Zr3N (space group P6322, No. 182) | MACE-MPA-0 (machine-learned potential) (remark: without LO-TO splitting) | highest Γ-point phonon frequency 458 cm⁻¹
anatase (titanium(IV) oxide), uniaxial [001] strain of +1.6%, laterally clamped | GGA-PBEsol (remark: without LO-TO splitting) | highest Γ-point phonon frequency 612 cm⁻¹ [measured: unstrained TiO2 (anatase, I41/amd): highest zone-centre phonon = 639 cm⁻¹ (powder, Raman)]
ReNiZn4Cd2 (space group P4/mmm, No. 123) | MACE-MPA-0 (machine-learned potential) (remark: without LO-TO splitting) | highest Γ-point phonon frequency 195 cm⁻¹
Al2NP (space group Pmn21, No. 31), pressure: 12 GPa | r2SCAN meta-GGA (remark: without LO-TO splitting) | highest Γ-point phonon frequency 698 cm⁻¹
HfMnAuRh (space group F-43m, No. 216) | r2SCAN meta-GGA (remark: without LO-TO splitting) | highest Γ-point phonon frequency 181 cm⁻¹
CaMnP2O7 (calcium manganese diphosphate) (space group P-1, No. 2) | r2SCAN+U (remark: without LO-TO splitting) | highest Γ-point phonon frequency 1171 cm⁻¹
Lu2Mn2O3Se2 (space group I4/mmm, No. 139) | GGA-PBEsol (remark: not the ground state; without LO-TO splitting) | highest Γ-point phonon frequency 646 cm⁻¹
C12H6KN4O2S (space group P21/m, No. 11) | r2SCAN+rVV10 (remark: has imaginary modes; without LO-TO splitting) | highest Γ-point phonon frequency 3204 cm⁻¹
Sr2TlTaO6 (space group Fm-3m, No. 225) | r2SCAN meta-GGA (remark: without LO-TO splitting) | highest Γ-point phonon frequency 860 cm⁻¹
SrZr3O4F6 (space group Fm-3m, No. 225) | r2SCAN meta-GGA (remark: without LO-TO splitting) | highest Γ-point phonon frequency 674 cm⁻¹
SrNb6O16 (space group Amm2, No. 38) | r2SCAN meta-GGA (remark: has imaginary modes; without LO-TO splitting) | highest Γ-point phonon frequency 873 cm⁻¹
TaNi5 (space group Cmmm, No. 65) | MACE-MPA-0 (machine-learned potential) (remark: without LO-TO splitting) | highest Γ-point phonon frequency 248 cm⁻¹
Ti2GeC MAX phase (space group P63/mmc) | r2SCAN meta-GGA (remark: without LO-TO splitting) | highest Γ-point phonon frequency 628 cm⁻¹
MoTiSiGe3 (space group C2, No. 5), (010)-plane biaxial strain: -1.5% | PET-MAD-S 1.6 (machine-learned potential) (remark: without LO-TO splitting) | highest Γ-point phonon frequency 363 cm⁻¹
YBiO2I2 (space group P4mm, No. 99), (001)-plane biaxial strain: +1% | HSE06+D3(BJ) (remark: without LO-TO splitting) | highest Γ-point phonon frequency 480 cm⁻¹
CaSF (space group Cmce, No. 64) | r2SCAN meta-GGA (remark: without LO-TO splitting) | highest Γ-point phonon frequency 510 cm⁻¹
Mg3Nb2O8 (space group C2/m), -3% uniaxial strain along [001] | GGA-PBEsol (remark: without LO-TO splitting) | highest Γ-point phonon frequency 846 cm⁻¹
Ca2SnO4 (dicalcium stannate) (space group Pbam, No. 55), (001)-plane biaxial strain: -3% | r2SCAN meta-GGA (remark: without LO-TO splitting) | highest Γ-point phonon frequency 652 cm⁻¹
SrAgSi3 (space group I4mm, No. 107) | PET-OMAD-S (machine-learned potential) (remark: without LO-TO splitting) | highest Γ-point phonon frequency 336 cm⁻¹
ZrTa2C (space group Cmmm) | HISS (remark: without LO-TO splitting) | highest Γ-point phonon frequency 773 cm⁻¹
RbRhTe2 (space group R-3m, No. 166) | HSE06 hybrid DFT (remark: without LO-TO splitting) | highest Γ-point phonon frequency 208 cm⁻¹
CsScO2 (space group P4/nmm, No. 129) | GGA-PBEsol (remark: without LO-TO splitting) | highest Γ-point phonon frequency 758 cm⁻¹
rhombohedral C3S | r2SCAN meta-GGA (remark: without LO-TO splitting) | highest Γ-point phonon frequency 971 cm⁻¹
ZnGaAsS (space group R3m, No. 160) | r2SCAN meta-GGA (remark: without LO-TO splitting) | highest Γ-point phonon frequency 308 cm⁻¹
Zn3Se2S (space group Cc) | r2SCAN meta-GGA (remark: without LO-TO splitting) | highest Γ-point phonon frequency 308 cm⁻¹
cubic perovskite rubidium magnesium trichloride | HSE06 hybrid DFT (remark: without LO-TO splitting) | highest Γ-point phonon frequency 248 cm⁻¹
Zr2CuAs4 (space group P-4m2), -0.75% biaxial strain in the (001) plane | r2SCAN meta-GGA (remark: without LO-TO splitting) | highest Γ-point phonon frequency 230 cm⁻¹
NiCu2Al (space group P4/mmm, No. 123) | GGA-PBEsol (remark: without LO-TO splitting) | highest Γ-point phonon frequency 320 cm⁻¹
SrCa(SO4)2 (space group P-3m1, No. 164) | r2SCAN meta-GGA (remark: has imaginary modes; without LO-TO splitting) | highest Γ-point phonon frequency 1202 cm⁻¹
Bi2MnInO6 (space group P1, No. 1) | r2SCAN+U (remark: without LO-TO splitting) | highest Γ-point phonon frequency 653 cm⁻¹
ScCuSi (space group P63/mmc, No. 194), (0001)-plane biaxial strain: -0.8% | GGA-PBEsol (remark: without LO-TO splitting) | highest Γ-point phonon frequency 378 cm⁻¹
Y2MoSiO8 (space group I-4, No. 82) | r2SCAN meta-GGA (remark: without LO-TO splitting) | highest Γ-point phonon frequency 896 cm⁻¹